First-principles data

Crystal	Space group	System	Method	Remark	Result	measured
MgCdSc<sub>8</sub>Zr<sub>2</sub> intermetallic	No. 139	+1.6% biaxial strain in the (110) plane, other dimensions held	SCAN+rVV10	-	calculated E<sub>gap</sub> 0.00 eV	-
non-crystalline As<sub>13</sub>P<sub>9</sub>Se<sub>78</sub>	-	-	r2SCAN with HSE06's shift	a learned potential made the glass	refractive index (1550 nm) 2.723	-
LuHfNO<sub>2</sub>	No. 74	-	hybrid DFT (HSE06)	-	calculated E<sub>gap</sub> 1.79 eV	-
Ga4AlP5	Imm2	-	r2SCAN+D4	-	harmonic average of the effective mass of holes over crystal directions 0.253 m_0	-
tetragonal Bi<sub>2</sub>O<sub>2</sub>Te(101)/cubic AlP(110) heterojunction	-	-	r2SCAN+rVV10 with HSE06 band edges	-	valence band discontinuity ΔE<sub>v</sub> (positive if higher in Bi<sub>2</sub>O<sub>2</sub>Te) 0.69 eV	-
YAG (Y<sub>3</sub>Al<sub>5</sub>O<sub>12</sub>)	No. 230	Mg substituting for Y	DD-RSH-CAM	-	transition level ε(−/0) measured from the VBM 2.50 eV; transition level ε(−/0) measured down from the CBM 5.65 eV	-
Mg<sub>2</sub>CdP<sub>2</sub> (magnesium cadmium phosphide)	No. 156	-	DFT (r2SCAN)	-	energy separation ΔE to the next valence band 0.06 eV	-
NpIBr3	Pmma	-	r2SCAN+rVV10	-	average electron effective mass 15.00 m_0	-
fluorite-type PrH<sub>2</sub>	-	-	DFT (r2SCAN)	metallic, and in good metals electrons carry most of the heat	carrier thermal conductivity at 300 K according to the Wiedemann–Franz law 33 W/mK; bulk/shear modulus ratio 1.67; speed of longitudinal sound waves 4.83 km s⁻¹; transverse speed of sound 2.78 km s⁻¹; average sound velocity 3.09 km s⁻¹; Θ<sub>D</sub> 379 K; lower limit of lattice thermal conductivity 0.98 W/mK	-
Pa<sub>2</sub>Os<sub>3</sub>Si (protactinium osmium silicide)	No. 166	-	DFT (r2SCAN)	-	C<sub>abs</sub>/V of a small sphere in water (400–700 nm) 9.1 μm²/μm³; C<sub>abs</sub>/V of a small sphere in water (700–1350 nm) 2.9 μm²/μm³	-
Bi2Ga4O9	Pbam	-	DFT (r2SCAN)	-	mean atomic volume 13.1 Å³/atom	volume 12.95 Å³/atom (300 K, diffraction)
C<sub>15</sub>H<sub>22</sub>O<sub>2</sub>	No. 5	-	r2SCAN+rVV10	-	electron effective mass for density of states calculations 7.3 m_0; effective conduction band density of states (300 K) 5e+20 cm^-3; gap to the next-higher conduction band 0.11 eV; DOS effective mass m*<sub>DOS</sub> (holes) 20 m_0; hole effective density of states (Nv) at 300 K 2.3e+21 cm^-3; energy separation ΔE to the next valence band 0.00 eV	-